trigonal Co2NiTe6 in P-31m, no. 162, 2D slab, 1L | PBEsol+DMFT | γ: 12.636 mJ/(mol K²)
cubic K2HfIrO6 in Fm-3m, no. 225 | r2SCAN meta-GGA | distance to the convex hull: 0.0 meV atom⁻¹ | cohesive energy per atom: 5.30 eV per atom | electronic DOS g(E_F): 0.11 per eV per atom | band value of the electronic specific heat coefficient: 2.5 mJ/(mol K²) | theoretical density: 7.10 g/cm^3 | energy of formation including the spin-orbit interaction: -2.084 eV per atom
hexagonal WRu7 in P-6m2, no. 187 | r2SCAN meta-GGA | vibrational contribution to the entropy at 50 K: 10.4 J/(mol K) | vibrational contribution to the entropy at 100 K: 59.2 J/(mol K) | vibrational contribution to the entropy at 200 K: 159.2 J/(mol K) | vibrational contribution to the entropy at 298 K: 231.2 J/(mol K) | vibrational contribution to the entropy at 600 K: 364.8 J/(mol K) | vibrational contribution to the entropy at 1000 K: 465.6 J/(mol K)
orthorhombic BaAg2SnS4 in I222, no. 23 | r2SCAN meta-GGA | vibrational contribution to the entropy at 50 K: 60.8 J/(mol K) | vibrational contribution to the entropy at 100 K: 136.0 J/(mol K) | vibrational contribution to the entropy at 200 K: 244.0 J/(mol K) | vibrational contribution to the entropy at 298 K: 316.0 J/(mol K) | vibrational contribution to the entropy at 600 K: 450.4 J/(mol K) | vibrational contribution to the entropy at 1000 K: 551.2 J/(mol K)
monoclinic Y2CoIr2Ni in C2/m, no. 12 | PBEsol+DMFT | γ: 17.454 mJ/(mol K²)
Zr2RhAu in P4/mmm | r2SCAN meta-GGA | distance to the convex hull: 98 meV atom⁻¹ | cohesive energy per atom: 5.70 eV per atom | electronic DOS g(E_F): 0.78 per eV per atom | band value of the electronic specific heat coefficient: 7.36 mJ/(mol K²) | theoretical density: 10.71 g/cm^3 | energy of formation including the spin-orbit interaction: -0.655 eV per atom
cubic Ir7Ni in Fm-3m, no. 225 | PBEsol+DMFT | γ: 38.320 mJ/(mol K²)
CePtZn in Pnma | r2SCAN meta-GGA | distance to the convex hull: 0.0 meV atom⁻¹ | cohesive energy per atom: 4.65 eV per atom | electronic DOS g(E_F): 1.42 per eV per atom | band value of the electronic specific heat coefficient: 10.02 mJ/(mol K²) | theoretical density: 10.77 g/cm^3 | energy of formation including the spin-orbit interaction: -0.928 eV per atom
orthorhombic BaCuSO in Pmmm, no. 47, under uniaxial strain of -1.5% in the [001] direction | PBEsol+DMFT | γ: 4.392 mJ/(mol K²)
tetragonal Co8Ga in I4/mmm, no. 139, (0 0 1) surface, 5.2-Å-thick slab | PBEsol+DMFT | γ: 270.18 mJ/(mol K²)
amorphous ZnO–SnO2–Ga2O3–Al2O3 (62.5 mol% ZnO, 23.9 mol% SnO2, 7.4 mol% Ga2O3, 6.2 mol% Al2O3) | r2SCAN+rVV10 (remark: a learned potential made the glass) | vibrational entropy at 300 K: 2.51 k_B per atom | ZPE: 66.1 meV atom⁻¹
rhombohedral SrIn2P2 in R-3m, no. 166 | r2SCAN meta-GGA | entropy at 298.15 K: 172.35 J/(mol K)
orthorhombic K2PdBrCl3 in Amm2, no. 38 | r2SCAN+rVV10 | molar heat capacity at constant volume at 50 K: 70.0 J/(mol K) | molar heat capacity at constant volume at 100 K: 123.2 J/(mol K) | molar heat capacity at constant volume at 200 K: 156.8 J/(mol K) | molar heat capacity at constant volume at 298 K: 165.9 J/(mol K) | molar heat capacity at constant volume at 600 K: 172.2 J/(mol K) | molar heat capacity at constant volume at 1000 K: 173.6 J/(mol K)
monoclinic Cu2InF8 in C2/m, no. 12 | r2SCAN meta-GGA | distance to the convex hull: 41 meV atom⁻¹ | cohesive energy per atom: 3.65 eV per atom | electronic DOS g(E_F): 0.09 per eV per atom | band value of the electronic specific heat coefficient: 2.4 mJ/(mol K²) | theoretical density: 4.90 g/cm^3
orthorhombic La3NiZn3 in Imm2, no. 44 | r2SCAN meta-GGA | distance to the convex hull: 27 meV atom⁻¹ | cohesive energy per atom: 3.30 eV per atom | electronic DOS g(E_F): 0.83 per eV per atom | band value of the electronic specific heat coefficient: 13.72 mJ/(mol K²) | theoretical density: 6.52 g/cm^3
monoclinic Y5TiAs6 in C2/m, no. 12 | r2SCAN meta-GGA | distance to the convex hull: 65 meV atom⁻¹ | cohesive energy per atom: 5.17 eV per atom | electronic DOS g(E_F): 0.25 per eV per atom | band value of the electronic specific heat coefficient: 7.1 mJ/(mol K²) | theoretical density: 5.60 g/cm^3
Ca2ZnSi2 in C2/m | r2SCAN meta-GGA | distance to the convex hull: 57 meV atom⁻¹ | cohesive energy per atom: 3.50 eV per atom | electronic DOS g(E_F): 0.27 per eV per atom | band value of the electronic specific heat coefficient: 3.25 mJ/(mol K²) | theoretical density: 3.02 g/cm^3
monoclinic Sr8Ga3N8 in C2/m, no. 12 | r2SCAN meta-GGA | distance to the convex hull: 40 meV atom⁻¹ | cohesive energy per atom: 3.98 eV per atom | electronic DOS g(E_F): 0.08 per eV per atom | band value of the electronic specific heat coefficient: 3.6 mJ/(mol K²) | theoretical density: 4.58 g/cm^3
B35 FeGe | PBEsol+DMFT | γ: 41.10 mJ/(mol K²) [observed: FeGe (P213): Sommerfeld coefficient = 10.6 mJ/(mol K²) (at low temperatures, from the heat capacity, on single crystals)]
Ta4MoC4 in I4/m | r2SCAN meta-GGA | distance to the convex hull: 0.0 meV atom⁻¹ | cohesive energy per atom: 8.17 eV per atom | electronic DOS g(E_F): 0.24 per eV per atom | band value of the electronic specific heat coefficient: 5.04 mJ/(mol K²) | theoretical density: 13.46 g/cm^3 | energy of formation including the spin-orbit interaction: -0.620 eV per atom
tetragonal La2Pd3AgP4 in P-4m2, no. 115 | r2SCAN meta-GGA | distance to the convex hull: 63 meV atom⁻¹ | cohesive energy per atom: 4.62 eV per atom | electronic DOS g(E_F): 0.27 per eV per atom | band value of the electronic specific heat coefficient: 6.4 mJ/(mol K²) | theoretical density: 7.45 g/cm^3
tetragonal NdRh2B2C in I4/mmm, no. 139 | r2SCAN meta-GGA | distance to the convex hull: 0.0 meV atom⁻¹ | electronic DOS g(E_F): 0.32 per eV per atom | band value of the electronic specific heat coefficient: 4.50 mJ/(mol K²) | theoretical density: 8.39 g/cm^3
tetragonal Sc2Mg2Tc in I4/mmm, no. 139 | r2SCAN meta-GGA | distance to the convex hull: 0.0 meV atom⁻¹ | cohesive energy per atom: 3.72 eV per atom | electronic DOS g(E_F): 0.64 per eV per atom | band value of the electronic specific heat coefficient: 7.55 mJ/(mol K²) | theoretical density: 3.77 g/cm^3
tetragonal Ba2Pd3CuSn4 in P-4m2, no. 115 | r2SCAN meta-GGA | distance to the convex hull: 28 meV atom⁻¹ | cohesive energy per atom: 3.98 eV per atom | electronic DOS g(E_F): 0.50 per eV per atom | band value of the electronic specific heat coefficient: 11.7 mJ/(mol K²) | theoretical density: 7.73 g/cm^3 | energy of formation including the spin-orbit interaction: -0.645 eV per atom
hexagonal Y5Ga3 in P63/mcm, no. 193 | r2SCAN meta-GGA | distance to the convex hull: 30 meV atom⁻¹ | cohesive energy per atom: 4.22 eV per atom | electronic DOS g(E_F): 0.89 per eV per atom | band value of the electronic specific heat coefficient: 16.88 mJ/(mol K²) | theoretical density: 5.12 g/cm^3
tetragonal LaAgAsO in P4/nmm, no. 129 | r2SCAN meta-GGA | distance to the convex hull: 70 meV atom⁻¹ | cohesive energy per atom: 4.96 eV per atom | electronic DOS g(E_F): 0.55 per eV per atom | band value of the electronic specific heat coefficient: 5.24 mJ/(mol K²) | theoretical density: 7.07 g/cm^3
monoclinic Ca3Al2P4 in C2/c, no. 15 | r2SCAN meta-GGA | molar heat capacity at constant volume at 50 K: 36.0 J/(mol K) | molar heat capacity at constant volume at 100 K: 104.4 J/(mol K) | molar heat capacity at constant volume at 200 K: 174.6 J/(mol K) | molar heat capacity at constant volume at 298 K: 198.9 J/(mol K) | molar heat capacity at constant volume at 600 K: 217.8 J/(mol K) | molar heat capacity at constant volume at 1000 K: 222.3 J/(mol K)
Sc4PdIn12 in Im-3m | r2SCAN meta-GGA | distance to the convex hull: 79 meV atom⁻¹ | cohesive energy per atom: 3.25 eV per atom | electronic DOS g(E_F): 0.31 per eV per atom | band value of the electronic specific heat coefficient: 12.4 mJ/(mol K²) | theoretical density: 7.16 g/cm^3
Mo2Rh2Pt5 in C2/m | r2SCAN meta-GGA | distance to the convex hull: 21 meV atom⁻¹ | cohesive energy per atom: 5.89 eV per atom | electronic DOS g(E_F): 0.84 per eV per atom | band value of the electronic specific heat coefficient: 17.73 mJ/(mol K²) | theoretical density: 17.06 g/cm^3 | energy of formation including the spin-orbit interaction: -0.269 eV per atom
CaMg11Zn in C2/m | r2SCAN meta-GGA | distance to the convex hull: 16 meV atom⁻¹ | cohesive energy per atom: 1.76 eV per atom | electronic DOS g(E_F): 0.36 per eV per atom | band value of the electronic specific heat coefficient: 11.2 mJ/(mol K²) | theoretical density: 2.05 g/cm^3
tetragonal La2YGa2 in P4/mbm, no. 127 | r2SCAN meta-GGA | distance to the convex hull: 32 meV atom⁻¹ | cohesive energy per atom: 4.11 eV per atom | electronic DOS g(E_F): 1.02 per eV per atom | band value of the electronic specific heat coefficient: 11.95 mJ/(mol K²) | theoretical density: 5.85 g/cm^3
tetragonal CrMn2NiN in P-4m2, no. 115 | r2SCAN meta-GGA | distance to the convex hull: 121 meV atom⁻¹ | cohesive energy per atom: 4.22 eV per atom | electronic DOS g(E_F): 0.47 per eV per atom | band value of the electronic specific heat coefficient: 5.60 mJ/(mol K²) | theoretical density: 6.66 g/cm^3